Computed values

AM05 run on wurtzite GaN (space group P6_3mc, #186), at 12 GPa finished: calculated band gap E_g = 2.39 eV [observed: GaN (hexagonal, P63mc) at ambient pressure: band gap = 3.5 eV (0 K)]
r2SCAN run on ScGa2InN4 (space group Cmmm, #65) finished: calculated band gap E_g = 0.00 eV
HSE06 run on Na2PbHfF8 (space group I-4, #82) finished: calculated band gap E_g = 7.14 eV
HSE06 run on TiNiSi (space group F-43m, #216) finished: calculated band gap E_g = 1.03 eV
GW (G₀W₀@PBE) run on AlN (space group F-43m) finished: calculated band gap E_g = 4.78 eV [observed: band gap = 5.34 eV (zinc blende, indirect)]
HSE06 run on NaTbO2 (space group I41/amd) (remark: 4f levels left out) finished: calculated band gap E_g = 5.75 eV
r2SCAN run on Na4I3F (space group Pm-3m) finished: calculated band gap E_g = 4.56 eV
HSE06 run on γ-P3N5 (space group Imm2, #44) finished: calculated band gap E_g = 4.13 eV [observed: P3N5 (amorphous): optical gap = 5.1 eV (film, approximate value)]
HSE06 run on Na2Zn3SiAs4 (space group Pm, #6) finished: calculated band gap E_g = 0.00 eV
LDA run on SrIn2 (space group P6_3/mmc, #194) finished: calculated band gap E_g = 0.00 eV
PBEsol run on Al2GaN3 (space group Immm, #71) finished: calculated band gap E_g = 2.67 eV [observed: Al2GaN3 (alloy, P63mc): band gap = 4.87 eV (film, optical transmittance and reflectance)]
r²SCAN+rVV10 run on Sb3AsO6 (space group R-3m, #166) finished: calculated band gap E_g = 3.25 eV